First-principles data

Formula & Space group & Case & Theory & Remark & Result & measured \\
\hline
germanium disulfide & P4₂/nmc & hydrogen in an interstitial position (Hᵢ) & the study of a defect (r2SCAN+rVV10, against HSE06's band edges, with one trapped carrier's self-interaction removed) & - & defect's formation energy in mid-gap, under the growth that favours it 1.11 eV & - \\
ZnY2GeN4 & I-42m & - & HSE06 & - & calculated smallest direct gap 2.899 eV & - \\
zircon-type ScVO4 & I41/amd & V vacancy, in the growth that favours it most & r2SCAN with HSE06 band edges & further charges may be stable & formation energy with Fermi level at valence band top (charge +3) 1.05 eV; formation energy with Fermi level at valence band top (charge +2) 1.83 eV; formation energy with Fermi level at valence band top (charge +1) 3.66 eV; formation energy with Fermi level at valence band top (charge 0) 6.17 eV; formation energy with Fermi level at valence band top (charge -1) 8.60 eV; formation energy with Fermi level at valence band top (charge -2) 11.65 eV & - \\
Ir₅Sn₇ & I4mm & - & r2SCAN & - & electron phonon coupling lambda 0.39; three lowest branches share of lambda 28 %; superconducting temperature 0.17 K; superconducting temperature anisotropic 0.26 K; superconducting temperature by McMillan's formula 0.20 K; superconducting temperature by Allen and Dynes formula 0.20 K & - \\
zinc blende gallium bismuthide & F4̄3m & - & LDA & - & density of states within about 0.4 eV of the Fermi level 0.103 states/eV per atom & - \\
K₄H₃F & Pm3̄m & - & r2SCAN & - & energy above hull 9 meV/atom; cohesive energy 2.35 eV/atom; density 1.75 g/cm³ & - \\
Sr-hardystonite (strontium zinc silicate) & - & zinc-site lithium (Li(Zn)), at the defect's most favorable μ limit & r2SCAN with HSE06 band edges & further charges may be stable & formation energy with Fermi level in mid gap 0.06 eV & - \\
LiO & P42/mmc & on the lattice of AgO & BLYP & - & resistivity times mean free path, ρλ (in the basal plane) 14.18 10⁻¹⁶ Ω m²; resistivity times mean free path, ρλ (along c) 6.290 10⁻¹⁶ Ω m² & - \\
MoFe5 & P-62m & - & TM & doubtful & volume 11.1 Å³/atom & - \\
RhCuAl6 & Fm-3m & - & r2SCAN & - & volume 14.5 Å³/atom & - \\
CeAu₃Al₇ & R3̄c & - & r2SCAN & - & shear modulus 70.6 GPa; Young's modulus 174 GPa; Poisson ratio 0.23; density 7.59 g/cm³; hydrostatic bulk modulus 107 GPa; universal anisotropy index 0.25 & - \\
Ca₅GaSi₂ & I4/mcm & - & r2SCAN & - & energy of formation -0.52 eV/atom & - \\
CuMg2InSe4 & I-4 & - & r2SCAN+rVV10 & - & energy of formation -0.97 eV/atom & - \\
trirutile zinc tantalate & - & -1.5% [001] uniaxial strain & r2SCAN & without LO-TO splitting & top optical phonon 892 cm-1 & - \\
Ca₆ZrO₈ & Fm3̄m & n-type conduction & r2SCAN + SOC & - & Seebeck coefficient at 300 K (doping 1e+18 per cm³) -562 μV/K; Seebeck coefficient at 300 K (doping 1e+19 per cm³) -366 μV/K; Seebeck coefficient at 300 K (doping 1e+20 per cm³) -180 μV/K; Seebeck coefficient at 300 K (doping 1e+21 per cm³) -52 μV/K & - \\
Fe3Co2 & R-3m & (01-18) surface & r2SCAN & - & surface energy 2.74 J/m2 & - \\
V6ZnAl5 & Immm & - & r2SCAN & - & volume 14.6 Å³/atom & - \\
Nb3ZnC2 & P63/mmc & - & r2SCAN & - & shear modulus 125 GPa; Young's modulus 309 GPa; Poisson ratio 0.24; density 7.56 g/cm³; hydrostatic bulk modulus 193 GPa; universal anisotropy index 0.18 & - \\
Rb₂ZnO₂ & Ibam & - & r2SCAN & - & mean electron mass 0.34 m_e & - \\
CaMn₃Ge₂ & P6₃/mmc & - & r2SCAN & - & resistivity times mean free path along worst axis 22.1 ×10⁻¹⁶ Ω m²; spin polarisation of current 42 % & - \\
silicon telluride & P6₃/mmc & - & vdW-DF-cx & - & volume 25.9 Å³/atom & - \\
Nb₃Te₄ & C2/m & - & r2SCAN & - & bulk modulus 69 GPa & Nb3Te4 (P63/m): bulk modulus = 70 GPa (synchrotron powder X-ray diffraction in a diamond anvil cell) \\
Rb₂UNp₂S₆ & C2/m & - & r2SCAN+rVV10 & - & energy above hull 25 meV/atom; cohesive energy 5.15 eV/atom; density 5.28 g/cm³ & - \\
ZnCdO4 & P21/c & - & MACE-MPA-0 (machine-learned potential) & - & transverse speed of sound in a polycrystal 2.633 km/s; elastic Debye temperature 390.3 K & - \\
R32 Ni3Se2(10-11) on Pm-3m BaSnO3(100) & - & - & r2SCAN+rVV10 with HSE06 band edges & this method failed a lab check: a barrier's change between two metals on one substrate & electron barrier 0.136 eV; hole barrier 2.45 eV & - \\
α-germanium selenide & Pnma & - & r2SCAN+rVV10 & - & field gradient Vzz (Ge) -7.63 ×10²¹ V/m²; field gradient's asymmetry (Ge) 0.22; quadrupole coupling size (Ge) 36.2 MHz; highest NQR line (Ge) 6.00 MHz; field gradient Vzz (Se) -11.6 ×10²¹ V/m²; field gradient's asymmetry (Se) 0.08 & - \\
silver(II) oxide & P2₁/c & - & r2SCAN & - & bulk modulus 76 GPa & - \\
cubic SmRh(110)/tetragonal HfSiO₄(110) interface & - & - & r2SCAN+rVV10 with HSE06 band edges & this method failed a lab check: a barrier's change between two metals on one substrate; 4f levels left out & electron barrier 2.32 eV; hole barrier 4.97 eV & - \\
Gd(NO3)(OH)2 & P21 & on the r2SCAN+rVV10 structure & CAM-B3LYP & - & calculated band gap 8.87 eV & - \\
ZrTaSn2Se8 & P2/m & sheet, 2 layers & rVV10 & doubtful: the cells may differ in a second way, such as a distortion that only some of them made, so their differences needn't come from the stated change & cleavage energy 0.35 J/m2 & - \\
Fe3Ge2 & P-6m2 & - & r2SCAN & - & states at the Fermi level 0.48 per eV per atom & - \\
Mg₇Si₈O₂₂(O₂) & C2/m & n-type conduction & HSE06 + SOC & - & Seebeck coefficient at 900 K (doping 1e+18 per cm³) -701 μV/K; Seebeck coefficient at 900 K (doping 1e+19 per cm³) -503 μV/K; Seebeck coefficient at 900 K (doping 1e+20 per cm³) -303 μV/K; Seebeck coefficient at 900 K (doping 1e+21 per cm³) -88 μV/K & - \\